When vacancy-ordered double perovskite Cs₂PtI₆ is calculated with r2SCAN + spin-orbit coupling, the valence spin splitting is 0.00 meV, the valence spin splitting coefficient α is 0.00 eV Å, the conduction spin splitting is 0.00 meV and the conduction spin splitting coefficient α is 0.00 eV Å.

We ran r²SCAN on Ti2AgAl3 in R-3m (remark: metallic, and in good metals electrons carry most of the heat) and found that its bulk over shear modulus is 1.47, its longitudinal sound speed is 6.88 km/s, its transverse sound speed is 4.11 km/s, its mean sound speed is 4.55 km/s, its Debye temperature is 535 K and its minimum lattice thermal conductivity is 1.3 W/(m K).

When MgAl2O4 in P3m1 is calculated with r²SCAN, the electron mass (in the ab plane) is 0.41 m_e and the electron mass (along c) is 0.46 m_e.

We ran r2SCAN + spin-orbit coupling on electron carriers in Sr₂ZrGeO₆ in Fm3̄m, cubic and found that its Seebeck coefficient at 600 K (doping 1e+18 per cm³) is -695 μV/K, its Seebeck coefficient at 600 K (doping 1e+19 per cm³) is -497 μV/K, its Seebeck coefficient at 600 K (doping 1e+20 per cm³) is -303 μV/K and its Seebeck coefficient at 600 K (doping 1e+21 per cm³) is -137 μV/K.

When trigonal BaMg₂Sb₂(101̄1) covered by orthorhombic SrRuO₃(100) is calculated with r2SCAN+rVV10, the shortest distance across is 1.90 Å and the interface dipole is 1.20 eV.

When YIr₂In₇ in I4/mmm, tetragonal is calculated with r²SCAN, the bulk modulus is 88 GPa.

When β-Nb₂N is calculated with PBEsol, the volume is 13 Å³ per atom.

When PtNiCuAl3 in P3m1 (+2.4% uniaxial strain along [1-100], other dimensions held) is calculated with HSE06, the calculated band gap is 0.0 eV.

When amorphous Nb36Ti36Ta28 oxide is calculated with r2SCAN+rVV10 (remark: a learned potential made the glass; this method failed its lab check; its conductivities tend to be low), the Allen-Feldman thermal conductivity (600 K) is 0.947 W/(m K).

Measurements on NaAuF4 (I4/mcm) find a volume of 13.90 Å³/atom (diffraction). We ran PBEsol on NaAuF4 in I4/mcm and found that its volume is 14 Å³ per atom.

We ran r2SCAN+U on Mg₁₅TiV₄O₂₀ in P1̄, triclinic and found that its formation energy is -2.8 eV per atom.

When Ti₅Ni₃ in I4/mcm, tetragonal is calculated with r²SCAN, the states at the Fermi level is 1.27 per eV per atom.